DFT results

* La₂Cu (space group No. 139): r2SCAN crystal density 6.34 g/cm^3, atomisation energy per atom 3.98 eV atom⁻¹, DOS at the Fermi level 1.043 per eV per atom
* Th2Zn17-type Sm₂Zn₁₇: r2SCAN crystal density 7.88 g/cm^3, formation energy with respect to competing phases -9 meV atom⁻¹, DOS at the Fermi level 0.20 per eV per atom
* 2H-SiC (space group P63mc): PBE lowest q = 0 optical phonon frequency ν_opt (minus sign if imaginary) 257.1 1/cm, average electronic part of the relative permittivity 7.075, orientationally averaged refractive index in the long-wavelength limit 2.660, birefringence (n_e − n_o) 0.069 [experiment: electronic permittivity 6.51 (2H, in the basal plane), refractive index 2.6686 (2H, at 500 nm); SiC (phase not stated): size of the birefringence 0.043 (visible)]
* BaBiO₃ (space group No. 221): r2SCAN width of the transparency window above the lowest plasmon 0.93 eV, width of the spectral range with hyperbolic behavior 0.00 eV, chroma C* 27, lightness in CIE L*a*b* colour space 25, CIE a* -5, colour coordinate b* -26
* NaInSe₂ (space group No. 166): rSCAN theoretical electronic band gap 1.5 eV
* ScAlRh₂ (space group No. 123): PBEsol transverse elastic wave velocity in the polycrystal 3.269 km s⁻¹, Θ_D (elastic) 445.0 K
* MgI₂, freestanding sheet, two layers, parallel, I over Mg: PET-MAD-S 1.6+D3(BJ) (machine-learned potential) adhesion energy between the two layers 0.192 J m-2
* YGaN₂ (space group No. 115): LDA formation energy from the elements -1.1 eV atom⁻¹
* TiTa (space group No. 65), +1% biaxial strain in the (001) plane: PBEsol lowest q = 0 optical phonon frequency ν_opt (minus sign if imaginary) -47.89 1/cm
* AlTiTaO₆ (space group No. 149): r2SCAN (remark: without LO-TO splitting) ω_max(Γ) 832 1/cm
* TaP (space group No. 187), on the lattice of MoP: PBEsol electronic DOS in a window of about ±0.2 eV centered on the Fermi energy 0.152 states/eV per atom, mean carrier speed at the Fermi energy 4.626 10⁵ m/s
* LaZnPO (space group P4/nmm): G0W0 from r²SCAN minimum direct G0W0 band gap (r2SCAN starting point) 1.67 eV, G₀W₀/r²SCAN gap difference E_g(direct) − E_g(fundamental) 0.00 eV [experiment: band gap 1.5 eV (approximate)]
* α-Cr: PW91 electronic DOS in a window of about ±0.2 eV centered on the Fermi energy 0.684 states/eV per atom, mean carrier speed at the Fermi energy 5.461 10⁵ m/s
* PbI2 (space group P63/mmc): r2SCAN formation energy from the elements -0.7 eV atom⁻¹ [experiment: PbI2 (P-3m1): formation enthalpy -0.606 eV/atom (298 K)]
* Cu₂ZnTiS₄ (space group No. 28): HSE06 theoretical E_g^dir 2.85 eV
* Pb₂O₃ (space group No. 14), +2.4% uniaxial strain along [100]: PBE hole eff. mass (directional harmonic avg.) 2.905 m_0, total energy per atom referenced to zero strain 3.030 meV atom⁻¹, uniaxial stress σ (positive in tension) 2.412 GPa
* zinc-blende GaAs (space group F-43m): DD-RSH-CAM with spin-orbit coupling theoretical electronic band gap 1.4 eV [experiment: band gap 1.5 eV (zincblende)]
* RaPd₃ (space group No. 166): r2SCAN (remark: the magnetic order is undecided) net magnetization 0.1 μB/atom
* GaP (space group P3m1), Pb substituting for Ga, 1 in 18: LDA (remark: doubtful) M_tot per cell 0.445 μ_B, highest spin moment of any atom 0.054 μ_B
* Sc3CuAu2Al3 (space group P-62m): r2SCAN crystal density 7.02 g/cm^3, atomisation energy per atom 4.47 eV atom⁻¹, DOS at the Fermi level 0.31 per eV per atom
* Mn₂Pd₄InSn (space group No. 166): r2SCAN net magnetization 1.1 μB/atom
* NaCuCdS₂ (space group No. 156): r2SCAN net magnetization 0.0 μB/atom
* TlSCN (space group No. 57): r²SCAN+rVV10 min. optical phonon freq. (Γ point) 28 1/cm, ω_max(Γ) with LO–TO splitting 2075 1/cm
* CaPtH₆ (space group No. 216): r2SCAN frequency of the highest optical mode at q = 0 neglecting LO–TO splitting 2168 1/cm, minimum optical vibrational frequency 166 1/cm, in-phase vibration frequency of H and its periodic replicas 1324 1/cm
* TaAs₂ (space group No. 12): LDA mean atomic volume 17 Å³ per atom
* Tl₂HgS₂ (space group No. 64): HSE06 theoretical E_g^dir 1.80 eV
* SnBr2 (space group C2/m): DD-r²SCANH with spin-orbit coupling DD-r2SCANH minimum direct gap minus fundamental gap 0.27 eV
* AgScTi2Te6 (space group P-31m): r2SCAN formation energy from the elements -0.8 eV atom⁻¹
* hcp Mg: PBE+rVV10L mean atomic volume 23 Å³ per atom [experiment: volume 23.24 Å³/atom (diffraction)]
* La2MoH6 (space group Fm-3m): r²SCANh theoretical E_g^dir 1.38 eV, crystal density 5.78 g/cm^3
* ordered In₀.₅Ga₀.₅Te (space group No. 160): r2SCAN formation energy from the elements -0.4 eV atom⁻¹
* BiThGeTaO8 (space group I-4): HSE06 net magnetization 0.0 μB/atom